{"compound": "Ba2MnTe3", "space_group": "Cmcm", "method": "r2SCAN+rVV10", "net moment [μB/atom]": 0.00}
{"compound": "rhombohedral Rb₃La₃PuSe₈", "space_group": "R-3m, #166", "method": "r2SCAN+rVV10", "energy above hull [meV/atom]": 43, "cohesive energy [eV/atom]": 4.66, "density [g/cm³]": 4.87, "formation energy with spin-orbit coupling [eV/atom]": -1.968}
{"compound": "trigonal BaZnBe₂(BO₃)₂F₂", "space_group": "P-3, #147", "system": "for T = 300 K", "method": "r²SCAN", "lattice thermal conductivity [W/(m K)]": 4.8, "isotopically pure lattice thermal conductivity [W/(m K)]": 4.9, "lattice thermal conductivity in 100 nm grains [W/(m K)]": 3.7, "lattice thermal diffusivity [mm²/s]": 1.9, "isochoric heat capacity [MJ/(m³ K)]": 2.61, "heat capacity weighted anharmonic linewidth percent of frequency": 2.2}
{"compound": "Ag(111) on TiAl-ended antiperovskite-type Ti₃AlN(001)", "method": "r2SCAN+rVV10", "work of separation [J/m²]": 2.50, "work of adhesion (at most twice the metal's surface energy) [J/m²]": 2.48, "contact angle [degrees]": 0, "spacing [Å]": 2.34}
{"compound": "hexagonal Ca₂PdAl₃ (10-11) surface", "space_group": "P6₃/mmc, #194", "system": "top layer Al, then Pd and, on the other side, top layer Ca, then Ca and 2 Al", "method": "r²SCAN", "mean surface energy [J/m²]": 1.11, "mean tensile surface stress averaged over directions [N/m]": 1.1}
{"compound": "monoclinic Ag₃Mn₂Br₈", "space_group": "C2/m, #12", "method": "r2SCAN+U+rVV10", "site moments (Mn) [μB]": 4.38}
{"compound": "trigonal CsNiRuCl₆", "space_group": "P312, #149", "method": "r2SCAN+U+rVV10", "largest spin moment within a sphere [μB]": 1.67}
{"compound": "orthorhombic Gd₄Ni₂Si₂Bi", "space_group": "Pnma, #62", "method": "r²SCAN", "shear modulus [GPa]": 41, "Young's modulus [GPa]": 105}
{"compound": "berndtite (tin disulfide)", "space_group": "P-3m1, #164", "system": "S-site P", "method": "r2SCAN+rVV10 with HSE06 band edges", "remark": "further charges may be stable", "transition level above valence band (+3/-1) [eV]": 1.28, "transition level below conduction band (+3/-1) [eV]": 1.04}
{"compound": "monoclinic MgP₄ (magnesium tetraphosphide)", "space_group": "P2₁/c, #14", "system": "interstitial H atom, at the defect's most favorable μ limit", "method": "r2SCAN with HSE06 band edges", "remark": "further charges may be stable", "formation energy with Fermi level at valence band top (charge +1) [eV]": 0.69, "formation energy with Fermi level at valence band top (charge -1) [eV]": 2.96}
{"compound": "alpha-TiPt", "method": "LDA", "lattice constant a [Å]": 4.537, "lattice constant b [Å]": 2.717, "lattice constant c [Å]": 4.787, "observed": "a = 4.592, b = 2.761, c = 4.838 Å (powder, on the paper's own axes)"}
{"compound": "CdMnI4", "space_group": "C2/m", "system": "(100) surface", "method": "band alignment (HSE06, as a correction to r2SCAN+rVV10)", "limiting barrier from CdTe by HSE06 [eV]": 0.27, "barrier for holes from CdTe by HSE06 at the most stable face [eV]": 0.83, "barrier for electrons from CdTe by HSE06 at the most stable face [eV]": 0.27}
{"compound": "tetragonal Hg₄LaCd", "space_group": "P4/mmm, #123", "system": "with the lattice vectors of Mg₄LaCd", "method": "r²SCAN", "calculated band gap [eV]": 0.00}
{"compound": "cubic IrAsTe", "space_group": "P2₁3, #198", "method": "LDA", "mean electronic relative permittivity": 19.92, "long-wavelength refractive index (mean over directions)": 4.463, "birefringence (extraordinary less ordinary index)": 0.000}
{"compound": "monoclinic Ag₃PbF₇", "space_group": "Cm, #8", "method": "r2SCAN with spin–orbit coupling", "valence spin splitting [meV]": 9, "valence spin splitting coefficient α [eV Å]": 0.12, "conduction spin splitting [meV]": 0.00, "conduction spin splitting coefficient α [eV Å]": 0.09}
{"compound": "monoclinic CuPO₃F·2H₂O", "space_group": "P2₁/c, #14", "method": "r2SCAN+U+rVV10", "mean Bader charge (Cu) [e]": 1.33, "mean Bader charge (H) [e]": 0.65, "mean Bader charge (P) [e]": 3.90, "mean Bader charge (O) [e]": -1.39, "mean Bader charge (F) [e]": -0.84}
{"compound": "cubic CaRhP (5 2 0) surface", "space_group": "P2₁3, #198", "method": "r²SCAN", "work function [eV]": 3.70}
{"compound": "ZrC(100)–1L WSSe (Se side down) interface", "method": "r2SCAN+rVV10", "unrelaxed work of separation [J/m²]": 0.513, "spacing [Å]": 3.20, "work function of the contact [eV]": 4.03, "change of vacuum level on adding the sheet [eV]": 0.636}
{"compound": "orthorhombic Sr₃PdSb₂", "space_group": "Pnma, #62", "method": "HSE06", "calculated band gap [eV]": 0.63}
{"compound": "triclinic C₁₄H₉F₃N₄O", "space_group": "P-1, #2", "method": "r2SCAN+rVV10 shifted to the HSE06 gap", "refractive index at 589 nm (at 33° from c)": 1.52, "refractive index at 589 nm (at 17° from a)": 1.89, "refractive index at 589 nm (at 26° from b)": 2.23}
{"compound": "rhombohedral BiScIn₂O₆", "space_group": "R3, #146", "method": "r²SCAN", "elastic constant (C15) [GPa]": 7.3}
{"compound": "hexagonal Ca₃IrAl₃Si₂", "space_group": "P-62m, #189", "method": "r²SCAN", "unscreened plasma energy of free electrons [eV]": 3.68, "least unscreened plasma energy over polarisations [eV]": 2.79, "lowest plasmon [eV]": 14.11, "sunlight absorbed by an opaque piece [%]": 51, "daylight through a 10 nm film [%]": 27, "width of hyperbolic range [eV]": 0.00}
{"compound": "Na2FeU2(C2O4)6·4H2O", "space_group": "P-1", "method": "r2SCAN+U", "elastic constant (C45) [GPa]": -3.9, "elastic constant (C46) [GPa]": -1.7, "elastic constant (C56) [GPa]": -0.2}
{"compound": "defect chalcopyrite CdAl₂Te₄", "method": "r2SCAN and r2SCAN+rVV10", "electronic permittivity": 7.16, "ionic permittivity": 2.44, "refractive index": 2.68, "birefringence": 0.007, "reflectance below the gap": 0.208, "electronic polarisability [Å³ per formula unit]": 36.3}